r2SCAN gives Ba2Pt2Zn (space group Immm) a formation energy of -0.74 eV/atom.
r²SCAN+rVV10 gives Fr2AgPS4 (space group P-1) a computed band gap of 2.57 eV.
r²SCAN+rVV10 gives CuAl5Te8 (space group C2) an energy above hull of 0.0 meV/atom, a cohesive energy of 3.55 eV/atom, a density of 4.80 g/cm³ and a formation energy with spin-orbit coupling of -0.481 eV/atom.
HSE06 gives the (11-1) surface plane of CaFe2Si4O12 (space group C2) (0.5 Ca (out of CaO) termination above O, from the bulk band edges) a surface electron affinity of 3.70 eV.
r²SCAN+rVV10 gives C30H37NO6 (space group P1) an energy above hull of 168 meV/atom, a cohesive energy of 4.80 eV/atom and a density of 1.40 g/cm³.
r²SCAN+U gives Mn2Fe3V(PO4)6 (space group R3) an other spins edge below the valence band top of 0.38 eV and an other spins edge above the conduction band bottom of 0.03 eV.
r2SCAN gives Ti3CSe3 (space group P21/m) a bulk modulus of 64 GPa.
r²SCAN with HSE06 band edges gives an O-site vacancy in Ca2B6O11 (space group P21/c) (site 4e at 0.07 0.2 0.15) (remark: further charges may be stable) a zero phonon line (hole capture at charge +1) of 4.00 eV, a relaxation energy (hole capture at charge +1) of 2.45 eV, a mean phonon energy (hole capture at charge +1) of 98 meV, a lower bound on the Huang Rhys factor (hole capture at charge +1) of 24.9, a classical barrier to nonradiative capture (hole capture at charge +1) of 0.25 eV and an emission peak if radiative (hole capture at charge +1) of 1.56 eV.
r2SCAN gives ZrMo2/c-BN(110) an interface energy of 3.11 J/m².
r²SCAN + spin-orbit coupling predicts that electrons in CdSbP (space group C2) (remark: The undoped crystal's own electrons and holes change the coefficient by 10 μV/K or more up to 10¹⁸ per cm³ at 600 K and up to 10¹⁹ at 900 K, and the second set's often at heavier doping and lower temperature too. Those values hang on the gap, and on giving electrons and holes the same relaxation time. r2SCAN usually makes a gap too narrow. HSE06 gives these bands a gap of 0.69 eV) has a Seebeck coefficient at 600 K (doping 1e+18 per cm³) of -371 μV/K, a Seebeck coefficient at 600 K (doping 1e+19 per cm³) of -266 μV/K and a Seebeck coefficient at 600 K (doping 1e+20 per cm³) of -116 μV/K.
r2SCAN predicts that CmPd3 (space group Pm-3m) has a sizes of spin moments (with spin-orbit coupling, Cm) of 6.58 μB.
r²SCAN+rVV10 predicts that a-(Bi2O3)0.404(Al2O3)0.351(TeO2)0.246 (remark: a learned potential made the glass) has a Cahill-Pohl minimum thermal conductivity at 300 K of 0.65 W/(m K), a Cahill-Pohl minimum thermal conductivity at high temperature of 0.69 W/(m K), a longitudinal speed of sound of 3.56 km/s and a transverse speed of sound of 1.99 km/s.
r2SCAN predicts that Ta5Ge (space group P-4m2) has a magnetic moment of 0.00 μB/atom.
optB88-vdW gives Tl incorporated on the In sublattice in Y6In2N (space group Fm-3m) (1 in 8) (remark: doubtful) a density of states within about 0.4 eV of the Fermi level of 0.738 states/eV per atom.
r²SCAN+rVV10 gives SrPtBi (space group P-6m2) an absorption of a small sphere in water (400 to 700 nm) of 15 μm²/μm³ and an absorption of a small sphere in water (700 to 1350 nm) of 11 μm²/μm³.
r²SCAN+rVV10 shifted to the HSE06 gap gives C11H13CuNO6 (space group P21) a refractive index at long wavelengths of 1.65, an electronic permittivity of 2.73, a refractive index at 589 nm of 1.68, a birefringence at long wavelengths of 0.104, a birefringence at 589 nm of 0.113 and a Abbe number of 37.
r²SCAN shifted to the HSE06 gap predicts that LiTaSeS (space group P63mc) has a computed onset above band gap of 0.93 eV, an onset of direct absorption at 10 per μm of 2.02 eV and an efficiency of an ideal solar cell 0.5 μm thick by direct absorption of 10.1 %.
r2SCAN predicts that δ′-SrSiO3 has a rms displacement along one axis at 0 K (Sr) of 0.041 Å, a rms displacement along one axis at 0 K (Si) of 0.042 Å and a rms displacement along one axis at 0 K (O) of 0.059 Å.
r²SCAN+rVV10 predicts that CaBi2Se4 (space group R-3m) (at 300 K) has a frequency below which heat is carried in 100 nm grains (50%) of 46 cm-1 and a frequency below which heat is carried in 100 nm grains (90%) of 124 cm-1.
r²SCAN + spin-orbit coupling predicts that holes in ScInO3 (space group R-3) has a highest power factor over relaxation time (300 K) of 42 ×10¹⁰ W/(m K² s), a highest power factor over relaxation time (600 K) of 51 ×10¹⁰ W/(m K² s) and a highest power factor over relaxation time (900 K) of 51 ×10¹⁰ W/(m K² s).
PBEsol predicts that Ba2TaO4 (space group I4/mmm) (at 4 GPa) (remark: without LO-TO splitting) has a highest zone-center phonon of 594 cm-1.
r2SCAN predicts that LaCoRhGe2 (space group I-4m2) has a mean Bader charge (La) of 1.57 e, a mean Bader charge (Co) of -0.10 e, a mean Bader charge (Rh) of -0.80 e and a mean Bader charge (Ge) of -0.34 e.
r2SCAN gives anatase TiO2 (space group I41/amd) a strongest Raman line of 137 cm-1, a strongest Raman line percent of area of 71, a strongest Raman line efficiency of 8300 ×10⁻⁹ per cm per sr, a total Raman efficiency of 12000 ×10⁻⁹ per cm per sr and a mean electronic permittivity of 6.01. Experimentally, it has an electronic permittivity of 6.25 (anatase, at 600 nm).
r2SCAN predicts that Y4C3 (space group I-43d) (remark: signs depend on the cell's orientation) has a second-harmonic coefficient (d14) of 97.3 pm/V.
HSE06 gives Nb incorporated on the Ga site in a-O60Ga40 (remark: this method missed its lab check; a learned potential made the glass) a standard deviation over sites of the vertical level above valence band (charge +1 to +2) of 0.38 eV and a standard deviation over sites of the vertical level above valence band (charge 0 to +1) of 0.71 eV.
BEEF-vdW gives Cu2SnGaP4 (space group I-4) a density of states within about 0.2 eV of the Fermi level of 0.508 states/eV per atom.
r2SCAN gives LiSc2TaN4 (space group Fmm2) an electron mass (along a) of 0.34 m_e, an electron mass (along c) of 0.35 m_e and an electron mass (along b) of 4.6 m_e.
r2SCAN predicts that Ti3FeCo2 (space group P4/mmm) has an interband ε2 (0.5 eV) of 31, an interband ε2 (0.75 eV) of 14, an interband ε2 (1 eV) of 12, an interband ε2 (1.25 eV) of 16, an interband ε2 (1.5 eV) of 20 and an interband ε2 (2 eV) of 24.
r2SCAN predicts that Ag2GeTe3 (space group Imm2) has a density of states within about 0.2 eV of the Fermi level of 0.176 states/eV per atom.
r2SCAN gives UIr2Si2 (space group P4/nmm) (remark: not the ground state; doubtful: the cell isn't fully relaxed) a volume of 16.8 Å³/atom. Measurements on it find a volume of 16.25 Å³/atom (diffraction).
r2SCAN gives Ni3Sn2 (space group R-3m) a bulk modulus of 132 GPa.
r2SCAN predicts that CoTi4S8 (space group C2/m) has an elastic constant (C46) of -7.6 GPa.